r2SCAN with spin–orbit coupling predicts that SrCd2P2 (P-3m1, no. 164) has a ni at 600 K of 2e+14 per cm³ and a ni at 900 K of 2.6e+16 per cm³. r²SCAN gives Eu2Ni2Ir (Immm, no. 71) a maximum local moment m_max of 6.73 Bohr magnetons, a magnetisation μ0M of 1.65 T, a modulus of the electron spin polarization P(EF) of 63 % and an energy gain of the FM state over the most stable alternative spin configuration of 38 meV per magnetic atom. r2SCAN+U predicts that Nd3Ti4O12 (Pnma, no. 62) (remark: 4f levels left out) has a ΔE_hull of 0.0 meV atom⁻¹, a ρ of 5.90 g/cm^3 and a total magnetization excluding 4f moments of 0.00 μB per formula unit. HSE predicts that C11H19N4O4P (P-1, no. 2) has a calculated energy band gap of 5.26 eV. HSE predicts that SrHfO3 (Pnma) has a calculated energy band gap of 5.87 eV. In experiments on SrHfO3 (Pnma), the band gap is 6.1 eV (film, spectroscopic ellipsometry). r²SCAN gives Y3MgN (Cmmm, no. 65) an avg. Im ε_inter for λ from 800 to 2500 nm of 23. r²SCAN gives Sr2Pt3AgGa4 (P-4m2, no. 115) a reflectivity (450 nm) of 61 %, a reflectivity (550 nm) of 61 %, a reflectivity (633 nm) of 65 % and a reflectivity (650 nm) of 65 %. r2SCAN with HSE06 band edges gives F on Se's site in Mg2GeSe4 (Pnma) (site 8d at 0.17 0.52 0.25) a ZPL (h⁺ capture at q = 0) of 1.32 eV, an E_rel (h⁺ capture at q = 0) of 0.89 eV, a mean phonon energy of the q → q + 1 hole-capture transition with q = 0 of 18 meV, a lower-bound estimate of the Huang–Rhys parameter S for hole trapping in charge state 0 of 50.2 and a classical NMP hole-capture barrier (initial charge state 0) of 0.05 eV. PBE0 gives substitutional Be on the Al site complexed with substitutional Ca on the Al site (BeAl–CaAl) in wurtzite aluminum nitride (P6_3mc, no. 186) (remark: the host may rearrange around Be_Al–Ca_Al(+2); the host may rearrange around Be_Al–Ca_Al(+1)) an E(+2/+1) - E_VBM of 0.45 eV. HSE predicts that interstitial Li in Rb3PdH5 (P4/mbm) (remark: further charges may be stable) has an E(+1/0) - E_VBM of 3.12 eV and an E_CBM - E(+1/0) of 0.68 eV. HSE06 with spin–orbit coupling gives Si0.5625Ge0.4375/Si0.9375Sn0.0625 (substrate: Si(001)) a band offset CBM(Si0.9375Sn0.0625) − CBM(Si0.5625Ge0.4375) of -0.171 eV, a band offset VBM(Si0.5625Ge0.4375) − VBM(Si0.9375Sn0.0625) of 0.201 eV, a calculated energy gap of Si0.5625Ge0.4375 of 0.816 eV and a calculated energy gap of Si0.9375Sn0.0625 of 0.846 eV. GGA-PBEsol gives MoAlO4 (Cmmm) a cell volume per atom of 9.8 Å³/atom. r²SCAN predicts that Si2C3H6 (R-3c, no. 167) has a B0 of 57 GPa. GGA-PBEsol gives ordered K0.5Li0.5NbO3 (R3m, no. 160) a lowest ω_opt(Γ) (< 0 if imaginary) of -51.82 cm^-1, an average ε∞ of 5.185, a polarization-averaged long-wavelength refractive index of 2.277 and a birefringence Δn (ne − no) of -0.123. r2SCAN+rVV10 with HSE06 band edges gives a Sb-on-Cu antisite defect (SbCu) in chalcostibite copper antimony disulfide (remark: further charges may be stable) a photoluminescence linewidth at 300 K for recombination of a valence-band hole with the defect in charge state 0 of 0.24 eV. r2SCAN with spin–orbit coupling gives mobile electrons in BaAuSeF (Cmme, no. 67) a (S²σ/τ)_max at T = 300 K subject to abs(S) ≥ 100 μV/K of 5.7 ×10¹⁰ W/(m K² s). r2SCAN with HSE06 band edges predicts that an interstitial H atom (H(i)) in cubic barium fluoride has a photoluminescence linewidth at 300 K for recombination of a valence-band hole with the defect in charge state -1 of 0.71 eV. HSE gives O 1s in pyrochlore Lu2Ru2O7 an EB referred to the valence-band maximum (VBM) of 527.82 eV. r²SCAN predicts that Zr2Rh4Pt2B (I4/mmm, no. 139) has a distance between the nearest rhodium and boron atoms of 2.07 Å, a distance between the nearest platinum and boron atoms of 2.08 Å and a distance between the nearest zirconium and rhodium atoms of 2.85 Å. r2SCAN+rVV10 predicts that Nb2PtSe2S4 (C2/m, no. 12) (at T = 600 K) (remark: metallic, and in good metals electrons carry most of the heat; the lattice part leaves out scattering by electrons, so may be too high) has a κ_lat (a axis) of 1.2 W/m·K, a lattice thermal conductivity along the b axis of 12 W/m·K and a lattice thermal conductivity along the c axis of 4.9 W/m·K. r2SCAN+U gives MgGa2VO6 (P1) an elastic tensor component C11 of 371 GPa, an elastic tensor component C12 of 165 GPa, an elastic tensor component C13 of 123 GPa, an elastic tensor component C22 of 317 GPa, an elastic tensor component C23 of 113 GPa and an elastic tensor component C33 of 332 GPa. r2SCAN+U+rVV10 gives Cs3Mn2InCl9 (P-3m1, no. 164) a magnetic moment per atom of 0.00 μB/atom. r²SCAN predicts that zinc oxide (P3m1, no. 156) has a hole effective mass in the ab plane of 1.7 mₑ and a hole effective mass along the c axis of 3.6 mₑ. In experiments on ZnO (P63mc), the hole mass is 0.59 m_e (in the basal plane, polaron mass). In experiments on ZnO (wurtzite, P63mc), the hole mass is 0.59 m_e (along c, B valence band). r2SCAN+rVV10 shifted to the HSE06 gap gives elpasolite CLLC a refractive index in the long-wavelength limit of 1.70, a high-frequency dielectric constant of 2.90, a real part of the complex refractive index at 589 nm of 1.72, a νd of 45, a direct optical absorption onset E_onset at 1 μm⁻¹ of 6.41 eV and a calculated offset of the absorption onset above the band gap of 0.08 eV.